First-principles data

We ran r²SCAN+U shifted to the HSE06 gap on NaFeP₂O₆F₂ (P2₁/c) and found that its refractive index in the long-wavelength limit is 1.62, its high-frequency relative permittivity is 2.64, its real refractive index (589 nm) is 1.65, its Δn (long-wavelength limit) is 0.013, its optical anisotropy Δn (589 nm) is 0.015 and its Vd is 28. When SbTeAt (C2/m) is calculated with r²SCAN+rVV10 shifted to the HSE06 gap, the refractive index in the long-wavelength limit is 3.77, the high-frequency relative permittivity is 14.2, the real refractive index (589 nm) is 4.63, the Δn (long-wavelength limit) is 0.797, the optical anisotropy Δn (589 nm) is 1.284 and the energy at which direct absorption first reaches 1 per micrometre is 1.33 eV. When Tl2GeIBr3 (I4mm) is calculated with r²SCAN+rVV10 shifted to the HSE06 gap, the refractive index in the long-wavelength limit is 2.59, the high-frequency relative permittivity is 6.72, the real refractive index (589 nm) is 2.69, the Δn (long-wavelength limit) is 0.144, the optical anisotropy Δn (589 nm) is 0.065 and the energy at which direct absorption first reaches 1 per micrometre is 1.46 eV. When K2PbUTe4 (P2/m) is calculated with r²SCAN+rVV10 shifted to the HSE06 gap, the refractive index in the long-wavelength limit is 2.64, the high-frequency relative permittivity is 6.97, the real refractive index (589 nm) is 3.11, the Δn (long-wavelength limit) is 0.305, the optical anisotropy Δn (589 nm) is 0.728 and the energy at which direct absorption first reaches 1 per micrometre is 1.97 eV. When Cs3Cr2H9 (P63/mmc) is calculated with r²SCAN shifted to the HSE06 gap, the refractive index in the long-wavelength limit is 1.69, the high-frequency relative permittivity is 2.85, the real refractive index (589 nm) is 1.72, the Δn (long-wavelength limit) is 0.095, the optical anisotropy Δn (589 nm) is 0.112 and the Vd is 28. When BiInTeS2 (P21/m) is calculated with r²SCAN+rVV10 shifted to the HSE06 gap, the refractive index in the long-wavelength limit is 3.35, the high-frequency relative permittivity is 11.2, the real refractive index (589 nm) is 4.41, the Δn (long-wavelength limit) is 0.276, the optical anisotropy Δn (589 nm) is 0.847 and the energy at which direct absorption first reaches 1 per micrometre is 2.01 eV. We ran r²SCAN shifted to the HSE06 gap on Ba2In2O5 (I-42m) and found that its refractive index in the long-wavelength limit is 1.97, its high-frequency relative permittivity is 3.87, its real refractive index (589 nm) is 2.03, its Δn (long-wavelength limit) is 0.022, its optical anisotropy Δn (589 nm) is 0.026 and its Vd is 20. When Tl₂CuHgI₆ (C2/m) is calculated with r²SCAN+rVV10 shifted to the HSE06 gap, the refractive index in the long-wavelength limit is 2.63, the high-frequency relative permittivity is 6.90, the real refractive index (589 nm) is 2.23, the Δn (long-wavelength limit) is 0.451, the optical anisotropy Δn (589 nm) is 0.713 and the energy at which direct absorption first reaches 1 per micrometre is 1.23 eV. When In₂ZrBr₂Cl₄ (C2/m) is calculated with r²SCAN+rVV10 shifted to the HSE06 gap, the refractive index in the long-wavelength limit is 2.14, the high-frequency relative permittivity is 4.57, the real refractive index (589 nm) is 2.25, the Δn (long-wavelength limit) is 0.014, the optical anisotropy Δn (589 nm) is 0.016 and the Vd is 14. When Hg₂Pt₃O₈ (R-3m) is calculated with r²SCAN shifted to the HSE06 gap, the refractive index in the long-wavelength limit is 2.52, the high-frequency relative permittivity is 6.37, the real refractive index (589 nm) is 2.70, the Δn (long-wavelength limit) is 0.071, the optical anisotropy Δn (589 nm) is 0.031 and the energy at which direct absorption first reaches 1 per micrometre is 2.86 eV. When CsPbLaO₃ (P2₁/m) is calculated with r²SCAN+rVV10 shifted to the HSE06 gap, the refractive index in the long-wavelength limit is 2.09, the high-frequency relative permittivity is 4.35, the real refractive index (589 nm) is 2.16, the Δn (long-wavelength limit) is 0.108, the optical anisotropy Δn (589 nm) is 0.120 and the Vd is 21. When W(BO3)2 (C2/m) is calculated with r²SCAN+rVV10 shifted to the HSE06 gap, the refractive index in the long-wavelength limit is 2.00, the high-frequency relative permittivity is 4.01, the real refractive index (589 nm) is 2.08, the Δn (long-wavelength limit) is 0.224, the optical anisotropy Δn (589 nm) is 0.256 and the Vd is 18. We ran r²SCAN+rVV10 shifted to the HSE06 gap on AgAl₂Te₃Br (Cm) and found that its refractive index in the long-wavelength limit is 2.45, its high-frequency relative permittivity is 5.99, its real refractive index (589 nm) is 2.65, its Δn (long-wavelength limit) is 0.048, its optical anisotropy Δn (589 nm) is 0.115 and its energy at which direct absorption first reaches 1 per micrometre is 2.46 eV. When Sr₃Y₂PuN₆ (C2/m) is calculated with r²SCAN shifted to the HSE06 gap, the refractive index in the long-wavelength limit is 2.72, the high-frequency relative permittivity is 7.38, the real refractive index (589 nm) is 2.79, the Δn (long-wavelength limit) is 0.159, the optical anisotropy Δn (589 nm) is 0.386 and the energy at which direct absorption first reaches 1 per micrometre is 1.61 eV. We ran r²SCAN shifted to the HSE06 gap on AuP (Imma) and found that its refractive index in the long-wavelength limit is 3.19, its high-frequency relative permittivity is 10.2, its real refractive index (589 nm) is 4.02, its Δn (long-wavelength limit) is 0.318, its optical anisotropy Δn (589 nm) is 0.877 and its energy at which direct absorption first reaches 1 per micrometre is 1.87 eV. We ran r²SCAN+U shifted to the HSE06 gap on TlMnF6 (P-1) and found that its refractive index in the long-wavelength limit is 1.64, its high-frequency relative permittivity is 2.68, its real refractive index (589 nm) is 1.67, its Δn (long-wavelength limit) is 0.090, its optical anisotropy Δn (589 nm) is 0.103 and its Vd is 27. When GdCrVO₆ (Cc) is calculated with r²SCAN+U shifted to the HSE06 gap, the refractive index in the long-wavelength limit is 2.35, the high-frequency relative permittivity is 5.54, the real refractive index (589 nm) is 2.52, the Δn (long-wavelength limit) is 0.244, the optical anisotropy Δn (589 nm) is 0.320 and the energy at which direct absorption first reaches 1 per micrometre is 2.50 eV. When Y₂Se₂S (C2/m) is calculated with r²SCAN+rVV10 shifted to the HSE06 gap, the refractive index in the long-wavelength limit is 2.45, the high-frequency relative permittivity is 6.00, the real refractive index (589 nm) is 2.65, the Δn (long-wavelength limit) is 0.038, the optical anisotropy Δn (589 nm) is 0.083 and the energy at which direct absorption first reaches 1 per micrometre is 2.79 eV. We ran r²SCAN+U shifted to the HSE06 gap on CaLaFeSbO₆ (P1) and found that its refractive index in the long-wavelength limit is 2.02, its high-frequency relative permittivity is 4.09, its real refractive index (589 nm) is 2.07, its Δn (long-wavelength limit) is 0.018, its optical anisotropy Δn (589 nm) is 0.018 and its energy at which direct absorption first reaches 1 per micrometre is 3.59 eV. When YZnNpO6 (P-31c) is calculated with r²SCAN shifted to the HSE06 gap, the refractive index in the long-wavelength limit is 2.16, the high-frequency relative permittivity is 4.68, the real refractive index (589 nm) is 2.26, the Δn (long-wavelength limit) is 0.100, the optical anisotropy Δn (589 nm) is 0.122 and the Vd is 14. We ran r²SCAN+rVV10 shifted to the HSE06 gap on RbPbPS₄ (P2₁2₁2₁) and found that its refractive index in the long-wavelength limit is 2.31, its high-frequency relative permittivity is 5.33, its real refractive index (589 nm) is 2.43, its Δn (long-wavelength limit) is 0.089, its optical anisotropy Δn (589 nm) is 0.126 and its Vd is 14. We ran r²SCAN+U shifted to the HSE06 gap on BaSr₂CoF₈ (P2/m) and found that its refractive index in the long-wavelength limit is 1.51, its high-frequency relative permittivity is 2.28, its real refractive index (589 nm) is 1.52, its Δn (long-wavelength limit) is 0.015, its optical anisotropy Δn (589 nm) is 0.016 and its Vd is 85. We ran r²SCAN+rVV10 shifted to the HSE06 gap on Hg2CdGeF6 (C2/m) and found that its refractive index in the long-wavelength limit is 1.92, its high-frequency relative permittivity is 3.67, its real refractive index (589 nm) is 2.00, its Δn (long-wavelength limit) is 0.221, its optical anisotropy Δn (589 nm) is 0.285 and its Vd is 14. We ran r²SCAN+U shifted to the HSE06 gap on CoV3O8 (P1) and found that its refractive index in the long-wavelength limit is 2.49, its high-frequency relative permittivity is 6.18, its real refractive index (589 nm) is 2.82, its Δn (long-wavelength limit) is 0.329, its optical anisotropy Δn (589 nm) is 0.499 and its energy at which direct absorption first reaches 1 per micrometre is 2.18 eV. We ran r²SCAN+rVV10 shifted to the HSE06 gap on C₁₆H₁₅N₃ (P-1) and found that its refractive index in the long-wavelength limit is 1.87, its high-frequency relative permittivity is 3.51, its real refractive index (589 nm) is 1.96, its Δn (long-wavelength limit) is 0.470, its optical anisotropy Δn (589 nm) is 0.581 and its Vd is 11. We ran r²SCAN shifted to the HSE06 gap on alpha-tellurium(IV) oxide (P4₁2₁2) and found that its refractive index in the long-wavelength limit is 2.21, its high-frequency relative permittivity is 4.86, its real refractive index (589 nm) is 2.29, its Δn (long-wavelength limit) is 0.115, its optical anisotropy Δn (589 nm) is 0.126 and its Vd is 20. In the lab, TeO2 (P41212) shows a refractive index of 2.41 (paratellurite, single crystal), an electronic permittivity of 5.38 (alpha, tetragonal paratellurite, single crystal, along c, 300 K, FT-IR reflectance) and a size of the birefringence of 0.16 (paratellurite, single crystal, at 589 nm). We ran r²SCAN shifted to the HSE06 gap on CeRuS₃ (Pnma) and found that its refractive index in the long-wavelength limit is 4.31, its high-frequency relative permittivity is 18.6, its real refractive index (589 nm) is 3.08, its Δn (long-wavelength limit) is 0.317, its optical anisotropy Δn (589 nm) is 0.514 and its energy at which direct absorption first reaches 1 per micrometre is 1.15 eV. We ran r²SCAN shifted to the HSE06 gap on PtSi₆₄ (R-3m) and found that its refractive index in the long-wavelength limit is 3.46, its high-frequency relative permittivity is 12.0, its real refractive index (589 nm) is 3.96, its Δn (long-wavelength limit) is 0.085, its optical anisotropy Δn (589 nm) is 0.112 and its energy at which direct absorption first reaches 1 per micrometre is 1.47 eV. We ran r²SCAN+rVV10 shifted to the HSE06 gap on LiAg₂AsSe₄ (I-4) and found that its refractive index in the long-wavelength limit is 2.87, its high-frequency relative permittivity is 8.22, its real refractive index (589 nm) is 3.29, its Δn (long-wavelength limit) is 0.003, its optical anisotropy Δn (589 nm) is 0.443 and its energy at which direct absorption first reaches 1 per micrometre is 1.42 eV. We ran r²SCAN shifted to the HSE06 gap + spin-orbit coupling on Pb₃In₂Cl₈ (C2/m) and found that its refractive index in the long-wavelength limit is 2.07, its high-frequency relative permittivity is 4.29, its real refractive index (589 nm) is 2.22, its Δn (long-wavelength limit) is 0.016, its optical anisotropy Δn (589 nm) is 0.050 and its energy at which direct absorption first reaches 1 per micrometre is 2.51 eV. We ran r²SCAN+U shifted to the HSE06 gap on Na₂Ni(AsO₄)(CO₃) (P2₁/m) and found that its refractive index in the long-wavelength limit is 1.99, its high-frequency relative permittivity is 3.96, its Δn (long-wavelength limit) is 0.359, its optical anisotropy Δn (589 nm) is 0.990 and its energy at which direct absorption first reaches 1 per micrometre is 1.77 eV. We ran r²SCAN shifted to the HSE06 gap on KVO₃ (potassium vanadium trioxide) (P2₁/m) and found that its refractive index in the long-wavelength limit is 1.78, its high-frequency relative permittivity is 3.16, its real refractive index (589 nm) is 1.83, its Δn (long-wavelength limit) is 0.190, its optical anisotropy Δn (589 nm) is 0.221 and its Vd is 22. Measurements on KVO3 (Pbcm) find a refractive index of 1.901 (at 589 nm, greatest principal value) and a size of the birefringence of 0.142.